Q: What does PBEsol+DMFT give for MnFe2B4 (manganese iron boride) (Immm, No. 71)?
A: The largest lasting moment of a d shell in the paramagnet is 1.059 μB, the largest instantaneous moment of a d shell is 2.133 μB and the mass enhancement of the quasiparticles is 2.759.

Task: estimate the evGW@r2SCAN result for BSCl (P21/m, No. 11).
Answer: computed band gap 5.1 eV

Task: estimate the r2SCAN+rVV10 result for PbCO2Cl (C2/m, No. 12).
Answer: computed band gap 3.1 eV

Q: What does r²SCAN give for Hf2ZrO (hafnium zirconium oxide) (Cc, No. 9)?
A: The density is 11.06 g/cm³, the energy above competing phases is 6 meV/atom, the cohesive energy is 6.79 eV/atom and the states at Fermi level is 0.27 per eV per atom.

Q: What does r²SCAN give for a neutral O vacancy (V_O) (site 3 of 4) in Mn3TeO8 (P2, No. 3) (supercell of 24 atoms)?
A: The density of states within about 0.4 eV of the Fermi level is 0.199 states/eV per atom, the spin polarisation near the Fermi level is 99.59 %, the net spin moment of the cell is 22 μB and the largest spin moment on one atom is 3.547 μB.

Q: What does r²SCAN give for Ti6ZnIn (P4/mmm)?
A: The electrons per atom (filled shells, In 5p) is 2.8 and the band centre from the Fermi level (filled shells, In 5p) is -2.53 eV.

Q: What does PBEsol give for Ba3SrSn2O8 (barium strontium tin oxide) (Amm2, No. 38) (remark: doubtful)?
A: The hole mass (harmonic mean over directions) is 1.413 m_e.

Q: What does r²SCAN give for the La-Cu-Ag compound La3CuAg3 (Imm2, No. 44)?
A: The elastic constant (C44) is 7.9 GPa, the elastic constant (C55) is 13.8 GPa and the elastic constant (C66) is 20.3 GPa.

Q: What does r2SCAN+rVV10 give for BaGd2S4 (barium gadolinium sulfide) (Pnma, No. 62)?
A: The Curie Weiss temperature is -7.6 K.

Q: What does r²SCAN give for the Ti-Rh-Al-Sn compound Ti3RhAl3Sn2 (P-62m, No. 189)?
A: The volume is 18 Å³ per atom.

Task: estimate the r2SCAN+rVV10 result for KNaTe (potassium sodium telluride) (Pnma, No. 62).
Answer: shear modulus 11.8 GPa, Young's modulus 29.8 GPa, Poisson ratio 0.26, density 3.16 g/cm³, hydrostatic bulk modulus 20.0 GPa and universal anisotropy index 0.34

Task: estimate the r2SCAN + SOC result for valence-band holes in cubic BaSi2 (remark: The undoped crystal's own electrons and holes change the coefficient by 10 μV/K or more up to 10¹⁸ per cm³ at 300 K, up to 10²⁰ at 600 K and up to 10²⁰ at 900 K, and the second set's often at heavier doping and lower temperature too. Those values hang on the gap, and on giving electrons and holes the same relaxation time. r2SCAN usually makes a gap too narrow. HSE06 gives these bands a gap of 0.36 eV).
Answer: highest power factor over relaxation time (300 K) 12 ×10¹⁰ W/(m K² s), highest power factor over relaxation time (600 K) 27 ×10¹⁰ W/(m K² s) and highest power factor over relaxation time (900 K) 34 ×10¹⁰ W/(m K² s)

Q: What does r²SCAN give for BaInF5 (barium indium fluoride) (Immm, No. 71)?
A: The energy above hull is 81 meV/atom, the cohesive energy is 4.63 eV/atom and the density is 4.09 g/cm³.

Q: What does r²SCAN give for NaBa3Ir2O9 (sodium barium iridium oxide) (P63/mmc, No. 194)?
A: The sizes of spin moments (with spin-orbit coupling, Ir) is 0.89 μB.

Task: estimate the vdW-DF-cx result for W substituting for Nb in TaNbMo6 (P4/mmm) (1 in 4).
Answer: density of states within about 0.4 eV of the Fermi level 0.509 states/eV per atom

Q: What does r²SCAN give for the Sc-Pt-Zn compound Sc2PtZn3 (Fmmm, No. 69)?
A: The states at the Fermi level per eV per atom of its element (Sc 3d) is 0.73, the states at the Fermi level per eV per atom of its element (Pt 5d) is 0.16 and the states at the Fermi level per eV per atom of its element (Zn 3d) is 0.009.

Task: estimate the r2SCAN+rVV10 with HSE06 band edges result for a Te vacancy (V_Te) in kesterite-type Cu2ZnGeTe4 (in the growth environment that most promotes this defect) (remark: further charges may be stable).
Answer: formation energy with Fermi level at valence band top (charge 0) 1.90 eV

Q: What does PBEsol give for the Ti-Ta-Co-Ni compound TiTaCo4Ni2 (Pmm2, No. 25) (lattice fixed to that of TiTaCo4Pt2)?
A: The net magnetic moment is 0.3 μB per atom.

Task: estimate the r2SCAN+rVV10 result for BaZn2Si (R-3m).
Answer: volume 23 Å³ per atom

Task: estimate the r2SCAN+rVV10 result for CsW2(NO2)F14 (P-1).
Answer: formation energy -2.5 eV per atom

Task: estimate the HSE06 result for Ca2ReAgH6 (Fm-3m).
Answer: computed band gap 1.9 eV

Task: estimate the r²SCAN result for the Sr-Ni-In compound SrNi4In6 (I-42m, No. 121).
Answer: nearest neighbours (Ni–Ni) 2.53 Å, nearest neighbours (Ni–In) 2.58 Å and nearest neighbours (Sr–In) 3.30 Å

Task: estimate the PET-OMAD-S (machine-learned potential) result for Li3Tl (Fm-3m) (-0.5% biaxial strain in the (111) plane).
Answer: lowest optical phonon at the zone centre (negative if imaginary) 185.3 cm⁻¹

Q: What does r²SCAN give for a (10-11) slab of MgNbN2 (magnesium niobium nitride) (P63/mmc, No. 194)?
A: The surface energy is 2.1 J/m².

Task: estimate the r²SCAN result for a defect pair of Sn substituting for In and an O self-interstitial (Sn_In–O_i) in bixbyite In2O3.
Answer: binding energy (positive if they attract) (Sn_In(+1) + O_i(0) → Sn_In–O_i(+1)) 0.05 eV and binding energy (positive if they attract) (Sn_In(+1) + O_i(-2) → Sn_In–O_i(-1)) 0.89 eV

Q: What does r²SCAN give for PbPtF6 (lead platinum fluoride) (R-3m, No. 166) (remark: has imaginary modes)?
A: The most imaginary phonon frequency is -65 cm-1 and the highest phonon frequency is 629 cm-1.

Q: What does r2SCAN+rVV10 give for C14H11O4Rb (C2/c, No. 15)?
A: The exfoliation energy is 12.1 meV/Å², the exfoliation energy is 9 meV/atom, the layer ionisation energy is 5.47 eV, the layer electron affinity is 1.63 eV and the layer thickness between outermost nuclei is 13.88 Å.

Task: estimate the HSE06 result for Y2(SO4)3(01-12) (R-3c, No. 167) (terminated by O over SO2, from the bulk band edges).
Answer: surface ionization energy 9.3 eV

Task: estimate the HSE06 + SOC result for electrons in the conduction band of Cs2PdSb2 (cesium palladium antimonide) (Cmcm, No. 63).
Answer: Seebeck coefficient at 900 K (doping 1e+18 per cm³) -679 μV/K, Seebeck coefficient at 900 K (doping 1e+19 per cm³) -523 μV/K, Seebeck coefficient at 900 K (doping 1e+20 per cm³) -326 μV/K and Seebeck coefficient at 900 K (doping 1e+21 per cm³) -139 μV/K

Task: estimate the r²SCAN result for the Mn-Ni-Rh compound MnNi5Rh4 (C2/m, No. 12).
Answer: states at the Fermi level per eV per atom of its element (Mn 3d) 0.60, states at the Fermi level per eV per atom of its element (Ni 3d) 0.98 and states at the Fermi level per eV per atom of its element (Rh 4d) 1.17

Q: What does r2SCAN+rVV10 give for ilmenite-type MnGeO3 (R-3, No. 148) (biaxial ε∥ = -0.5%, (0001) plane)?
A: The largest spin moment on one atom is 4.502 μB.
In the lab, unstrained MnGeO3 (R-3) shows an ordered moment of 4.6 μB (for Mn, 4.2 K, time-of-flight neutron powder diffraction).

Task: estimate the r²SCAN result for the Ba-Sr-Pt-Al compound BaSrPt2Al3 (Cm, No. 8) (remark: doubtful: two programs disagree under PBEsol).
Answer: lattice constant a 11.88 Å